Computed values

Formula & Symmetry & System & Functional & Remark & Result & measured \\
\hline
Ba2Ni2Al & No. 15 & - & r2SCAN & - & volume 26.2 Å3/atom & - \\
Y2CrCoSi2C & No. 8 & - & r2SCAN+SOC & - & Cr orbital magnetic moment (spin quantization axis along b) -0.008 μ_B & - \\
LiNpTiS4 & No. 74 & - & r2SCAN & - & partial DOS of Np 6d states at E_F per eV and Np atom 0.056; partial DOS of Np 5f states at E_F per eV and Np atom 0.86; partial DOS of Ti 3d states at E_F per eV and Ti atom 0.60; partial DOS of S 3p states at E_F per eV and S atom 0.060 & - \\
In2TeS4 & No. 87 & - & r2SCAN+rVV10 & - & m_e* (DOS) 0.79 mₑ; conduction-band effective DOS at 300 K 1.8e+19 cm^-3; energy offset of the second conduction band from the first 0.93 eV; hole effective mass m_h* 2.4 mₑ; density of states effective mass of holes 6.5 mₑ; N_v at 300 K 4.1e+20 cm^-3 & - \\
BaAgInSe3 & P21/m & holes & HSE06+SOC & - & thermoelectric power (TEP) at 600 K with doping of 1e+18 per cubic centimetre 605 μV K⁻¹; thermoelectric power (TEP) at 600 K with doping of 1e+19 per cubic centimetre 408 μV K⁻¹; thermoelectric power (TEP) at 600 K with doping of 1e+20 per cubic centimetre 215 μV K⁻¹; thermoelectric power (TEP) at 600 K with doping of 1e+21 per cubic centimetre 38 μV K⁻¹ & - \\
Ca2Pd2Ge & No. 43 & u: 3.0, double counting: fixed, bands: r2scan, kelvin: 600 & r2SCAN+DMFT at 600 K with U = 3 eV and a fixed double counting & - & magnetic-ion PDOS normalized to the total DOS at the poorer DMFT gap edge (0 when the gap is absent or determined by a wide band) 0.00 % & - \\
Lu2(CN2)3 & No. 167 & - & r2SCAN & - & nitrogen 2p occupation number per atom 3.9; VBM-referenced center of mass of the occupied N 2p partial DOS -3.10 eV & - \\
Bi2GeO5 & No. 36 & small electron polaron & r2SCAN & no self-trapped carrier was found & self-trapping energy E_ST 0.00 eV & - \\
Hg2ZnS3 & No. 44 & - & r2SCAN+rVV10 & - & modulus of rigidity (G) 19 GPa; Young's modulus 51 GPa & - \\
Ca2LaAgF8 & No. 139 & - & r2SCAN & - & lowest zone-center optical phonon frequency (negative if imaginary) 92.78 cm⁻¹; direction-averaged optical dielectric constant 2.415; mean long-wavelength refractive index 1.554; Δn (n_e − n_o) 0.002 & - \\
K2ZnTe2 & Ibam & - & DD-RSH-CAM & - & calculated lowest direct band-gap energy E_dir 3.661 eV & band gap = 3.0 eV (powder, optical) \\
WSi2 (110)/ML GeSe contact & - & - & r2SCAN+rVV10 & - & unrelaxed work of separation W_sep 1.54 J m⁻²; equilibrium interlayer distance d_eq 2.67 Å; contact work function 4.29 eV; vacuum level change (sheet-covered minus bare surface) -0.128 eV & - \\
baddeleyite-type HfO2 & - & substitutional Nb impurity at the Hf site complexed with a substitutional Y impurity at the Hf site (Nb_Hf–Y_Hf) & PBE0 & - & binding energy of the complex (positive means attraction) for (Nb_Hf-Y_Hf)⁺ formed from Nb_Hf⁺ + Y_Hf⁰ 0.16 eV; binding energy of the complex (positive means attraction) for (Nb_Hf-Y_Hf)⁰ formed from Nb_Hf⁺ + Y_Hf⁻ 0.34 eV; binding energy of the complex (positive means attraction) for (Nb_Hf-Y_Hf)⁻ formed from Nb_Hf⁰ + Y_Hf⁻ 0.07 eV; binding energy of the complex (positive means attraction) for (Nb_Hf-Y_Hf)²⁻ formed from Nb_Hf⁻ + Y_Hf⁻ -0.17 eV & - \\
UIrSi & No. 62 & - & r2SCAN & - & elastic constant C44 68.0 GPa; elastic constant C55 66.4 GPa; elastic constant C66 55.0 GPa & - \\
defect chalcopyrite CdGa2Te4 & I-4 & - & HSE06+SOC & - & σ/τ at zero doping and T = 900 K 0.00014 ×10¹⁸ per Ω m s & - \\
La3NiPd & No. 12 & - & r2SCAN & - & zz component of the Ni electric-field-gradient tensor in its principal axis system -6.63 ×10²¹ V/m²; η_Q(Ni) 0.96; unsigned quadrupole coupling constant (QCC) of Ni 26.0 MHz; highest Ni NQR frequency 14.8 MHz; zz component of the Pd electric-field-gradient tensor in its principal axis system -10.1 ×10²¹ V/m²; η_Q(Pd) 0.28 & - \\